First-principles data

formula  space group  system  experiment  functional  volume [Å3/atom]
L21 TbAg2In  -  -  volume = 20.84 Å³/atom (diffraction)  r2SCAN  21.0
Mo1 N1 Ti1  P4/nmm, #129  -  -  HSE06  11.6
C2 P1 Zr3  P6_3/mmc, #194  -  -  PET-MAD-S 1.6 (machine-learned potential)  14.9
Bi12SiO20  I23  -  volume = 15.63 Å³/atom (diffraction)  PBEsol  15.5
(C8H14N2)Cl2  P-1, #2  -  volume = 9.51 Å³/atom (100 K, diffraction)  r2SCAN+rVV10  9.1
C3 S3 Ti2 V4  C2/c, #15  -  -  r2SCAN  11.7
Ho1 Ir1  Pm-3m, #221  -  volume = 19.36 Å³/atom (diffraction)  B3LYP  20.2
Ag1 Co1 Ru1  P3m1, #156  -  -  PET-OMat-S (machine-learned potential)  14.3
84R-SiC  R3m  -  volume = 10.35 Å³/atom (diffraction)  r2SCAN+SOC  10.3
As2 Cr1 Ti1  P-3m1, #164  -  -  r2SCAN  17.1
Sr4Ag3Sn  Pmm2  +3% biaxial strain in the (001) plane  -  CHGNet 0.3.0 (machine-learned potential)  34.3
NbRh3  Pm-3m  -1.5% biaxial strain in the (110) plane  unstrained NbRh3 (Pm-3m): volume = 14.34 Å³/atom (diffraction)  PET-OMat-S (machine-learned potential)  14.5
Cr1 N1 Ti1  P4/nmm, #129  -  -  PBEsol  10.1
TaPt3  P63/mmc  -  TaPt3 (Pmmn): volume = 15.39 Å³/atom (diffraction)  r2SCAN  15.6
ordered TlI0.4Cl0.6  C2/m, #12  -  -  r2SCAN+rVV10  36.1
Nd2 S5 Sn1  Pbam, #55  -  volume = 21.40 Å³/atom (293 K, diffraction)  r2SCAN  22.1